{"compound": "Pd4Au3Bi2", "space_group": "C2/m", "method": "r2SCAN", "volume [Å3/atom]": 18.2}
{"compound": "CrPd12Zn3", "space_group": "P4/mmm", "method": "r2SCAN", "volume [Å3/atom]": 14.6}
{"compound": "C10H6Se2", "space_group": "P-1, triclinic", "system": "pressurized to 0.5 GPa", "method": "rVV10", "volume [Å3/atom]": 11.3, "experiment": "C10H6Se2 (P-1) at ambient pressure: volume = 12.25 Å³/atom (298 K, diffraction)"}
{"compound": "NbSI2", "space_group": "C2", "method": "r²SCAN+D3(BJ)", "volume [Å3/atom]": 31.5}